DFT results

| formula | symmetry | system | method | remark | result | expt. |
|---|---|---|---|---|---|---|
| Gd2CuAuGe2 | Pmc21, #26 | - | r²SCAN | - | crystal density 9.75 g/cm³; E_hull (compound itself excluded from the hull) 5 meV atom⁻¹; atomisation energy per atom 4.65 eV atom⁻¹; density of states at the Fermi level 0.12 per eV per atom | - |
| cubic Na3SbSe4 | - | biaxially strained by +0.5% in the (001) plane | r²SCAN | - | cell volume per atom 26.4 A^3/atom | unstrained Na3SbSe4 (I-43m): volume = 26.38 Å³/atom (diffraction) |
| HgO2 | Pnnm, #58 | - | HSE06 | - | theoretical band gap Eg 2.21 eV | - |
| La2MgBi4 | P-4m2, #115 | - | r²SCAN | - | incompressibility 47 GPa | - |
| CsTaB2O6 | P-62m | - | r²SCAN | - | cell volume per atom 14.5 A^3/atom | CsTaB2O6 (Pmn21): volume = 14.41 Å³/atom (diffraction) |
| CH3NH3Br2 | P-1, #2 | - | r2SCAN+D4 | - | enthalpy of formation -0.37 eV atom⁻¹ | - |
| CrSbO4 | P21/c | - | r2SCAN+U | - | theoretical minimum direct band gap 2.73 eV | - |
| zincblende CdS | F-43m, #216 | external pressure of 4 GPa | GW (G₀W₀@PBE) | - | theoretical band gap Eg 2.09 eV | CdS (sphalerite, F-43m) at ambient pressure: band gap = 2.42 eV (298 K) |
| Na2Li2Cu4S5 | R-3m, #166 | - | r2SCAN+rVV10 | - | net magnetization 0.00 μ_B/atom | - |
| L12 Pd3Au | - | - | EAM (force field) | - | cell volume per atom 15.3 A^3/atom | - |
| fluorite-type LuH2 | Fm-3m | +1.5% biaxial strain in the (001) plane | PBEsol | - | lowest ω_opt(Γ) (< 0 if imaginary) 974.0 1/cm; ρab (phonon-limited, 300 K) 12.08 μΩ-cm; phonon contribution to the c-axis resistivity at 300 K 12.49 μΩ-cm; electron-phonon interaction constant lambda 0.275; electron mean free path (EMFP) at 300 K 11.47 nm | unstrained LuH2 (cubic fluorite, Fm-3m): resistivity = 9.3 μΩ cm (295 K, four-probe resistivity) |
| Sr2SnTe3 | Pmn21, #31 | - | HSE06 | - | theoretical minimum direct band gap 1.17 eV | - |
| ZnMnO2 | Pna21, #33 | - | r²SCAN | - | theoretical minimum direct band gap 0.77 eV | - |
| LiAsTe2 | Fd-3m | - | r²SCAN | - | enthalpy of formation -0.38 eV atom⁻¹ | - |
| cubic RbBH4 | F-43m, #216 | - | the Bethe-Salpeter equation (on r2SCAN's bands) | - | BSE binding energy of the lowest singlet exciton 1.585 eV; energy offset ΔE of the lowest optically bright exciton from the lowest singlet state 209 meV; total oscillator strength of the lowest bright exciton 18.80 per nm³ | - |
| MnAlO(PO4) | C2/m | - | r²SCAN | - | crystal density 3.34 g/cm³; atomisation energy per atom 5.67 eV atom⁻¹ | - |
| NiGe | - | (001)-oriented slab, thickness t ≈ 9 Å | PBE | doubtful | near-Fermi-level density of states (DOS, window half-width ≈ 0.2 eV) 0.482 states/eV per atom | - |
| CsMnO2 | I-42d | transition: Curie | PBE linear response | - | Curie-Weiss temperature from linear response -258 K | - |
| FeRhSb5Se | P1 | - | r2SCAN+rVV10 | - | cell volume per atom 23.2 A^3/atom | - |
| SrCaRu2O6 | I-42m, #121 | - | MACE-MPA-0 (machine-learned potential) | - | lowest ω_opt(Γ) (< 0 if imaginary) -123.2 1/cm | - |
| CaGaN | P4/nmm | - | r²SCAN | - | lattice constant a 3.561 Å; cell length c 7.505 Å; crystal density 4.321 g/cm³; mean nearest-neighbour distance 2.031 Å | a = 3.57, c = 7.558 Å (Z phase, filled θ-CuTi type); CaGaN (phase not stated): density = 4.268 g/cm³ (tetragonal, X-ray density) |
| TiTcSi | Pnma, #62 | - | r²SCAN | - | crystal density 6.66 g/cm³; E_hull (compound itself excluded from the hull) 156 meV atom⁻¹; atomisation energy per atom 5.95 eV atom⁻¹; density of states at the Fermi level 0.55 per eV per atom | - |
| hcp Cd | - | - | PBEsol | - | lowest ω_opt(Γ) (< 0 if imaginary) 36.87 1/cm | - |
| KHf3Bi5 | P63/mcm | - | r2SCAN+rVV10 | - | theoretical band gap Eg 0.00 eV | - |
| Bi3O4Cl | C2/c, #15 | - | r²SCAN | - | crystal density 7.90 g/cm³; E_hull (compound itself excluded from the hull) -3 meV atom⁻¹; atomisation energy per atom 3.79 eV atom⁻¹ | - |
| Sn2GeSe6 | C2/m, #12 | freestanding sheet, 2-layer-thick film | PBE+D3(BJ) | - | cleavage energy Ecl 0.36 J/m^2 | - |
| CsRhAgAs | P4/nmm, #129 | - | PBE | - | crystal density 6.20 g/cm³; E_hull (compound itself excluded from the hull) 42 meV atom⁻¹; atomisation energy per atom 3.33 eV atom⁻¹; density of states at the Fermi level 0.36 per eV per atom | - |
| Mg3WO6 | R3, #146 | - | r2SCAN+rVV10 | - | crystal density 5.62 g/cm³; E_hull (compound itself excluded from the hull) 22 meV atom⁻¹; atomisation energy per atom 5.90 eV atom⁻¹ | - |
| rocksalt MgS | Fm-3m, #225 | uniaxially strained by -3% along [110] | PBE | - | theoretical band gap Eg 2.61 eV | - |
| BeB2O4 | I4cm, #108 | - | a learned potential, which relaxed it where DFT didn't | - | volume of the structure optimised with an ML potential alone 12.36 A^3/atom; formation energy after relaxation with a machine-learned potential only -2.779 eV atom⁻¹; ΔE_hull from MLFF-only structural relaxation 52 meV atom⁻¹ | - |
| Y2Au2In | P4/mbm, #127 | - | r²SCAN | - | crystal density 9.74 g/cm³; E_hull (compound itself excluded from the hull) -9 meV atom⁻¹; atomisation energy per atom 4.41 eV atom⁻¹; density of states at the Fermi level 0.63 per eV per atom | - |
| Ce2OBr | I-4m2 | - | r2SCAN+rVV10 | - | enthalpy of formation -2.17 eV atom⁻¹ | - |